DFT results

We ran DFT (PBEsol) on tetragonal GaIn2As2Sb (I-4m2, tetragonal) and found that its bulk modulus K is 53 GPa. We ran DFT (PBEsol) on CrB-type ThCo and found that its mass density is 12.26 g cm⁻³ and its density of states at the Fermi energy is 0.64 per eV per atom. We ran DFT (PBEsol) on zinc-blende ZnS (F-43m) and found that its polycrystalline longitudinal elastic wave velocity vl is 5.441 km s⁻¹, its vt (polycrystal) is 2.859 km s⁻¹ and its ΘD (elastic) is 355.1 K. When ZnS (F-43m) is measured, the longitudinal speed of sound is 5.51 km/s (β), the transverse speed of sound is 2.56 km/s (sphalerite, mean value for mineral) and the Debye temperature is 350 K (zinc blende, from elastic constants). When SrCd (Pm-3m) is calculated with r2SCAN meta-GGA, the λ is 0.375 and the 300 K electron mean free path is 7.689 nm. When tetragonal GdCuAs2 (I4/mmm, tetragonal) is calculated with r2SCAN meta-GGA, the max. atomic moment is 7.04 Bohr magnetons, the volume magnetization μ0M is 0.00 T, the absolute spin polarisation at the Fermi level is 0.0 % and the energy gain of the FM state over the most stable alternative spin configuration is -5 meV per magnetic atom. When Ca2MgBr6 (P-31m) is calculated with HSE06 hybrid DFT, the calculated minimum vertical gap between the valence and conduction bands is 5.52 eV. We ran band alignment in G0W0 (on r²SCAN's bands) on the (001) surface of tetragonal BiOI (P4/nmm) and found that its surface ionisation potential of the most stable crystal face from one-shot GW is 7.56 eV and its surface G0W0 electron affinity is 4.79 eV. When aluminum-doped 4H-SiC with a doping concentration of 10^18.35 cm⁻³, annealed at 1600 °C after growth at 1600 °C, an anion share of 1 and a hydrogen pressure of 10^−4 bar is calculated with r²SCAN (remark: hydrogen from H2 or its compound with the anion, whichever gives it the lower chemical potential), the decimal logarithm of the hole number density per cubic centimetre is 17.71, the log₁₀ solid solubility (cm⁻³) is 20.07 and the supersaturation Δμ is -1.19 eV. When tetragonal CuGaBr4 (I-4, tetragonal) is calculated with r2SCAN meta-GGA, the mass density is 4.21 g cm⁻³, the decomposition energy ΔEd (compound minus competing phases) is -39 meV/atom and the cohesive energy (E_coh) is 2.79 eV atom⁻¹. We ran r²SCAN, for the best-conducting or the mean polarisation on tetragonal Hf2NbTe2 (I4/mmm, tetragonal) and found that its energy of the first plasmon for the polarisation of highest conductivity or averaged over polarisations is 19.02 eV. When orthorhombic CsLiBaPbO4 (Cmc2_1, orthorhombic) is calculated with r2SCAN meta-GGA, the mass density is 6.02 g cm⁻³, the decomposition energy ΔEd (compound minus competing phases) is 90 meV/atom and the cohesive energy (E_coh) is 4.07 eV atom⁻¹. When Ag6V2O7 (R-3) is calculated with HSE06 hybrid DFT, the calculated minimum vertical gap between the valence and conduction bands is 1.78 eV. When orthorhombic La2CrO5 (Pnma, orthorhombic) is calculated with r²SCAN+U, the mean atomic volume is 15 Å^3/atom. We ran DFT (PBEsol) on trigonal Rh3Co7 (P3m1, trigonal) (+1% (0001) biaxial strain) and found that its mean atomic volume is 12 Å^3/atom. When rhombohedral Li5H4F (R3m, rhombohedral) is calculated with r2SCAN meta-GGA, the mean atomic volume is 10 Å^3/atom. We ran PET-OMAD-S+D3(BJ) (machine-learned potential) on a 2D sheet of I-Cu2WS4 (I-42m, tetragonal) (2-layer stack) and found that its energy of cleavage is 0.6 J m-2. We ran DFT (PBE) on trigonal LiMnTe2 (P3m1, trigonal) and found that its mass density is 4.32 g cm⁻³, its decomposition energy ΔEd (compound minus competing phases) is 200 meV/atom, its cohesive energy (E_coh) is 2.89 eV atom⁻¹ and its density of states at the Fermi energy is 0.49 per eV per atom. We ran HSE06 hybrid DFT on orthorhombic NaYZnSe3 (Cmcm, orthorhombic) and found that its calculated minimum vertical gap between the valence and conduction bands is 2.99 eV. We ran r2SCAN meta-GGA on the (010) surface of W4Mo (Fmmm) (4.5 Å film) and found that its work function is 4.6 eV. When CuNi4O5 (C2/m) is calculated with r2SCAN meta-GGA, the mass density is 6.87 g cm⁻³, the decomposition energy ΔEd (compound minus competing phases) is 25 meV/atom and the cohesive energy (E_coh) is 4.73 eV atom⁻¹. When trigonal AlTaCN (P3m1, trigonal) is calculated with DFT (PBEsol), the mean atomic volume is 12 Å^3/atom. We ran r2SCAN meta-GGA on cubic ScNiAs (F-43m, cubic) and found that its ΔEf is -1.1 eV atom⁻¹. We ran DFT (PBE) on orthorhombic ScTiSi (Pnma, orthorhombic) and found that its ΔEf is -0.6 eV atom⁻¹. We ran DFT (PBE) on orthorhombic HoAl (Pbcm, orthorhombic) and found that its ΔEf is -0.4 eV atom⁻¹. When hexagonal ReB2 is calculated with PET-OMAD-S (machine-learned potential), the GH is 254.9 GPa, the Young's modulus E in the Hill approximation is 605.6 GPa, the c11 is 586.9 GPa, the c12 is 129.8 GPa, the c13 is 158.1 GPa and the c33 is 910.2 GPa. In experiments on ReB2 (P63/mmc), the shear modulus is 273 GPa (hexagonal ReB2 type, 295 K, resonant ultrasound spectroscopy), the Young's modulus is 661 GPa (hexagonal ReB2 type, 295 K, resonant ultrasound spectroscopy), the C11 is 674 GPa (hexagonal ReB2 type, 295 K, resonant ultrasound spectroscopy), the C12 is 192 GPa (hexagonal ReB2 type, 295 K, resonant ultrasound spectroscopy), the C13 is 185 GPa (295 K, resonant ultrasound spectroscopy) and the C33 is 1023 GPa (hexagonal ReB2 type, 295 K, resonant ultrasound spectroscopy). When tetragonal Tl2CdTe4 (I-4, tetragonal) is calculated with r²SCAN+rVV10, the mean atomic volume is 36 Å^3/atom. When orthorhombic MnTi2O4F3 (Pmmm, orthorhombic) is calculated with r²SCAN+rVV10, the mass density is 3.78 g cm⁻³, the decomposition energy ΔEd (compound minus competing phases) is 93 meV/atom, the cohesive energy (E_coh) is 5.85 eV atom⁻¹ and the density of states at the Fermi energy is 0.23 per eV per atom. We ran DFT-LDA on CsCl-type MgRh (Pm-3m, cubic) and found that its mean atomic volume is 14 Å^3/atom. Measurements on it find a volume of 14.88 Å³/atom (diffraction). We ran PET-MAD-S 1.6+D3(BJ) (machine-learned potential) on B3 ZnO (-1% (111) biaxial strain) and found that its E_strain is 1.963 meV/atom and its ⟨σ∥⟩ (tension positive) is -2.591 GPa. We ran DFT (PBE) on TiRhCuAl (P4mm) and found that its mean atomic volume is 14 Å^3/atom. When TlScS2 (P63/mmc) is calculated with r2SCAN meta-GGA, the mass density is 5.61 g cm⁻³, the decomposition energy ΔEd (compound minus competing phases) is -20 meV/atom and the cohesive energy (E_coh) is 4.60 eV atom⁻¹. When hexagonal TiRhAl2 (P-6m2, hexagonal) is calculated with r2SCAN meta-GGA, the bulk modulus K is 139 GPa.